Q: What does DFT-PBEsol give for ZrCd [P4/nmm]?
A: The coherence length without defects is 272 nm, the product of λ and the phonons' mean square energy is 137 meV², the spread of the superconducting gap over the Fermi surface is 92 %, the London penetration depth without defects is 52 nm and the logarithmic mean energy of the phonons that couple is 12.8 meV.

Task: estimate the DFT-PBE result for the (11-20) surface of alpha-GeTe [R3m] (12.7 Å film).
Answer: surface energy 0.23 J/m2

Task: estimate the DFT-HSE06 result for SiGe [P-3m1] (+3% biaxial strain in (0001), no Poisson relaxation).
Answer: calculated smallest direct gap 0.279 eV

Task: estimate the PET-MAD-S 1.6 (machine-learned potential) result for HfTaTi2N4 [I-4m2].
Answer: lowest optical phonon at the zone centre (negative if imaginary) -67.56 cm⁻¹

Task: estimate the DFT-r2SCAN result for Rb2AuTl [I4/mmm].
Answer: magnetic moment 0.00 μB/atom

Task: estimate the DFT-PBE result for MgPtSi [Pnma].
Answer: formation energy -0.73 eV/atom

Q: What does r2SCAN+rVV10 give for KLi4Br5 [P21]?
A: The magnetic moment is 0.00 μB/atom.

As measured, Si3N4 (P63/m) has a formation enthalpy of -828 kJ/mol (powder, 298.15 K, fluorine combustion calorimetry).
Q: What does DFT-PBEsol give for β-Si3N4 [P63/m]?
A: The formation energy is -1.22 eV/atom.

Measurements on CdInGaS4 (phase not stated) find a smallest direct gap of 2.85 eV (single crystal, 77 K, optical absorption edge).
Task: estimate the DFT-HSE06 result for CdInGaS4 [R3m].
Answer: calculated least direct gap 1.39 eV

Task: estimate the DFT-PBE result for ScTi2Al [Cmcm].
Answer: calculated band gap 0.00 eV

Task: estimate the DFT-r2SCAN result for Ba2CaIr4 [Immm].
Answer: formation energy -0.22 eV/atom

Q: What does AM05 give for TiNbN2 [P-6m2]?
A: The density of states within about 0.2 eV of the Fermi level is 0.607 states/eV per atom and the mean Fermi velocity is 2.452 10⁵ m/s.

Q: What does PET-OMAD-S (machine-learned potential) give for NbSiC2 [P-4m2]?
A: The lowest optical phonon at the zone centre (negative if imaginary) is 104.7 cm⁻¹.

Task: estimate the VASP (PBEsol) result for Ag-doped (10^17 cm⁻³) CdTe alloyed with 8% MgTe and grown at 800 °C with an anion share of 0.65.
Answer: log10 of the holes per cm³ 17.18, acceptor level 0.0725 eV, log10 of the solubility per cm³ 19.84 and supersaturation -0.781 eV

In experiments on Sr (Fm-3m), the shear modulus is 6.2 GPa (α (fcc)), the Young's modulus is 15.7 GPa (fcc, 300 K, annealed), the C11 is 17 GPa (from measured phonon spectra), the C12 is 9.9 GPa (single crystal, 298 K) and the C44 is 9.9 GPa (from measured phonon spectra).
Task: estimate the DFT-PBEsol result for fcc Sr.
Answer: density of states within about 0.4 eV of the Fermi level 1.409 states/eV per atom, shear modulus (Hill average) 6.55 GPa, Young's modulus (Hill average) 16.72 GPa, elastic constant C11 15.74 GPa, elastic constant C12 10.77 GPa and elastic constant C44 12.25 GPa

Task: estimate the DFT-r2SCAN result for SrNi2As2 [I4/mmm].
Answer: volume 18.2 Å³/atom

Q: What does DFT (LDA) give for MgCNi3 [Pm-3m]?
A: The density of states within about 0.2 eV of the Fermi level is 0.849 states/eV per atom.

Q: What does r2SCAN+rVV10 give for Mn2Pb15Se3 [R-3m]?
A: The density is 10.23 g/cm³, the energy above competing phases is 60 meV/atom, the cohesive energy is 3.27 eV/atom and the states at Fermi level is 0.43 per eV per atom.

Task: estimate the PET-OMAD-S (machine-learned potential) result for cubic GaSb (under biaxial strain of -0.75% in the (110) plane).
Answer: volume 28.2 Å³/atom

Q: What does DFT-r2SCAN give for NaCuV2O6 [R-3]?
A: The density is 4.48 g/cm³, the energy above competing phases is 27 meV/atom and the cohesive energy is 5.32 eV/atom.

In the lab, CaCl2 (Pnnm) shows a cohesive energy of 1217.4 kJ/mol (298.15 K, enthalpy of atomisation at 298 K). In the lab, CaCl2 (hydrophilite, Pnnm) shows a density of 2.152 g/cm³ (given as specific gravity).
Task: estimate the r2SCAN+rVV10 result for CaCl2 [Fm-3m].
Answer: density 2.49 g/cm³ and cohesive energy 4.38 eV/atom

Q: What does DFT-r2SCAN give for PtUO4 [C2/m] (temperature: 600, doping: 20)?
A: The ratio of the best axis's power factor to that of a mix of grains, with holes is 1.99.

Q: What does DFT-r2SCAN give for Sc3PbB [Pm-3m]?
A: The magnetic moment is 0.00 μB/atom.

Task: estimate the r2SCAN+D3 result for BaIrN [P42/mmc].
Answer: volume 20.5 Å³/atom